Computed values

crystal  space group  case  lab value  theory  remark  formation enthalpy [eV per atom]
Ca2MgPt4Ge3  P-4m2  -  -  r2SCAN  -  -0.9
Nb3VO10  P1  -  -  PBEsol  -  -2.6
Cs3WS4  Pnma  -  -  r²SCAN+rVV10  -  -1.2
ordered BeSiAs1.5P0.5  C2  -  -  r2SCAN  -  -0.3
LuScCu2Si2  P-6m2  -  -  r2SCAN  doubtful: it includes the strain energy of another functional's geometry  -0.7
Ti2IrN  R-3m  -  -  PBEsol  -  -1.3
Ba2Ru7O18  P-1  -  -  r²SCAN+U  -  -1.4
Hf3Se2  I4/mmm  sheet, 1 layer  -  PET-OMat-S (machine-learned potential)  doubtful: it includes the strain energy of another functional's geometry  -0.9
CsAu2PS4  I222  -  -  r²SCAN+rVV10  -  -0.5
Cu3SiO4  I-42m  -  -  r²SCAN+U  -  -1.5
RbPdF3  Pm-3m  -  -  r2SCAN  -  -2.1
Hf3NiRhPdAl3  P-6  -  -  r2SCAN  -  -0.8
A15 Cr3Ga  -  -  formation enthalpy = -47.1 kJ/mol, or -0.122 eV per atom (by high-temperature direct synthesis calorimetry)  vdW-DF3-opt2  -  0.0
Hf2Pd3Au4  C2/m  -  -  r²SCAN-L  doubtful: it includes the strain energy of another functional's geometry  -0.6
ordered In0.5Ga0.5Sn  P4/mmm  -  -  r2SCAN  -  0.2
Y6Ge3Se2S  C2/m  -  -  HSE06  -  -1.6
Y5O4(SeO3)2Br3  C2/m  -  -  r2SCAN  -  -2.7
Sr2RhIr3Sb4  P-4m2  -  -  r2SCAN  -  -0.6
ordered YSe0.8S0.2  I4/mmm  -  -  r2SCAN  -  -2.1
Ta4AlC2As  P-6m2  -  -  r2SCAN  -  -0.6
SbO2  R32  -  Sb2O4 (orthorhombic, Pna21): formation enthalpy = -214 kcal/mol (298 K)  r²SCAN+rVV10  -  -1.4
Ba2MoSnAs4  Cm  -  -  r2SCAN  -  -0.7
Tl2NpCl4F2  C2/m  -  -  r²SCAN+rVV10  -  -2.3
HfZrGa  P6_3/mmc  -  -  HSE06  -  -0.4
pyrochlore Sn2Ta2O7  -  -  -  HSE06+D3  -  -2.2
Hf2SnN  R3m  -  -  r2SCAN  -  -1.1
SrPdCuAsSb  P4/nmm  -  -  PBEsol  -  -0.7
Gd5Ge3C  P6_3/mcm  -  -  r2SCAN  -  -0.8
Ca8Ge11OsO32  C2/m  -  -  r2SCAN  -  -2.3
Y5Pd2Al4  Pbam  -  -  r2SCAN  -  -0.7
HgSn2Bi2  C2/m  -  -  r²SCAN+rVV10  -  0.1
TiSnS2Se2  P-3m1  -  -  revTPSS  doubtful: it includes the strain energy of another functional's geometry  -0.8